DFT results

With r2SCAN, we obtain for Cu4LaCl12 [Im-3] a volume per atom of 22.2 Å3/atom.

Calculations on V2HfH4 [I4_1/a] with PBEsol+DMFT at 600 K with a fixed double counting, paramagnetic yield a DMFT bandgap E_g in the PM phase of 0.0 eV, a DMFT mass enhancement 1/Z of 1.2, a DMFT Sommerfeld coefficient per mole of formula units of 11.0 mJ/(mol K²), a max. local √⟨m_z²⟩ (DMFT) of 1.89 μ_B and a largest persistent on-site moment along one axis in the paramagnetic DMFT solution of 0.2 μ_B.

With r²SCAN+rVV10, we obtain for YGaS2 [R-3m] a static dielectric constant ε_0 of 36.1.

With r2SCAN, we obtain for ZnBa2H6 [Fm-3m] a D_calc of 4.61 g/cc and an atomization energy per atom of 2.65 eV atom⁻¹.

With DD-r²SCANH with spin-orbit coupling, we obtain for SnHf2Ba3O9 [P-3m1] a DD-r2SCANH minimum direct gap minus fundamental gap of 0.23 eV.

With PBEsol, we obtain for mixed H/Br-terminated Si(111) (H:Br = 2:1) a grafting energy of -0.254 eV per site.

Calculations on B20 CoSi (under 4.5 GPa pressure) with LDA yield a volume per atom of 10.2 Å3/atom.

Experimentally, GeO2 (P42/mnm) has an electronic permittivity of 4.4 (along c). With r2SCAN, we obtain for rutile GeO2 a high-frequency dielectric constant of 4.01, a minimum optical vibrational frequency of 167 cm-1, a max. Gamma-point phonon frequency (incl. LO/TO splitting) of 855 cm-1 and a negative-permittivity bandwidth in the 770–1250 cm⁻¹ range of 17 cm-1.